First-principles data

At the HSE06 hybrid DFT level, CoGaLa2O6 [R-3, No. 148] shows a theoretical density of 7.409 g/cm^3, an average nearest-neighbor distance ⟨d_NN⟩ of 2.021 angstrom, a lattice parameter a of 5.452 angstrom, a c of 13.12 angstrom and a mean bond length between the Co site and its 6 nearest neighbours of 1.914 angstrom. In experiments on unstrained Bi2OS2 (tetragonal layered, CeOBiS2 type, P4/nmm), a = 3.961, c = 13.802 Å (300 K, synchrotron powder XRD). According to HSE06+D3, Bi2OS2 [P4/nmm, No. 129] (biaxial ε_∥ = +2%, (001) plane) has a lattice parameter a of 4.006 angstrom, a c of 13.75 angstrom, a theoretical density of 7.496 g/cm^3, an average nearest-neighbor distance ⟨d_NN⟩ of 2.502 angstrom, a min. O–1NN distance of 2.345 angstrom and a d_max from O to its first coordination shell of 2.345 angstrom. According to r2SCAN meta-GGA, HfSi2 [P6422, No. 181] has a shear modulus of 112 GPa and an elastic modulus of 267 GPa. According to r2SCAN+rVV10, Sb2AsS2 (20-1) [C2/m] covered by CaS (100) [Fm-3m] has an ideal work of separation (W_sep) of 0.398 J/m², a shortest nearest-neighbor distance across the interface of 3.11 angstrom and a dipole-induced potential shift at the interface of -0.473 eV. According to r2SCAN meta-GGA, FeB-type CuY has a main component V_zz of the EFG tensor at Y of 5.68 ×10²¹ V/m², an electric field gradient asymmetry η at the yttrium nucleus of 0.30, a main component V_zz of the EFG tensor at Cu of -5.93 ×10²¹ V/m², an electric field gradient asymmetry η at the copper nucleus of 0.22, an unsigned quadrupole coupling constant (QCC) of Cu of 31.5 MHz and a highest zero-field quadrupole resonance frequency of the Cu nuclei of 15.9 MHz. At the r2SCAN+SOC level, free holes in V2SrO2F8 [C2/m, No. 12] (remark: The holes are so heavy that they may hop rather than move in bands, which the calculation assumes) shows a thermoelectric power (TEP) at room temperature with doping of 1e+18 per cubic centimetre of 813 μV K⁻¹, a thermoelectric power (TEP) at room temperature with doping of 1e+19 per cubic centimetre of 614 μV K⁻¹, a thermoelectric power (TEP) at room temperature with doping of 1e+20 per cubic centimetre of 417 μV K⁻¹ and a thermoelectric power (TEP) at room temperature with doping of 1e+21 per cubic centimetre of 223 μV K⁻¹. According to r2SCAN meta-GGA, Ti5HfN4 [C2/m, No. 12] has a magnetic moment of 0.0 Bohr magnetons per atom. According to r2SCAN meta-GGA, IrNa2F6 [P42/mnm, No. 136] has a main component V_zz of the EFG tensor at Na of 0.56 ×10²¹ V/m², an electric field gradient asymmetry η at the sodium nucleus of 0.80, an unsigned quadrupole coupling constant (QCC) of Na of 1.41 MHz and a highest zero-field quadrupole resonance frequency of the Na nuclei of 0.778 MHz. According to HSE06 hybrid DFT, Pa2SrCs2O7 [I4/mmm, No. 139] has a calculated bandgap energy of 5.1 eV. At the DFT-LDA level, SnNiSc [F-43m, No. 216] shows a lowest zone-center optical phonon frequency (negative if imaginary) of 179.1 1/cm. According to r2SCAN+rVV10, C5H5AgN2O2 [P21/c, No. 14] has a shear modulus of 11.4 GPa, an elastic modulus of 30.4 GPa, a negative ratio of transverse to axial strain of 0.33, a theoretical density of 2.74 g/cm^3, a bulk modulus B of 22.1 GPa and an A^U of 3.7. At the r2SCAN meta-GGA level, AlV11 [Immm, No. 71] shows a shear modulus of 45.6 GPa, an elastic modulus of 124 GPa, a negative ratio of transverse to axial strain of 0.36, a theoretical density of 5.94 g/cm^3, a bulk modulus B of 142 GPa and an A^U of 0.18.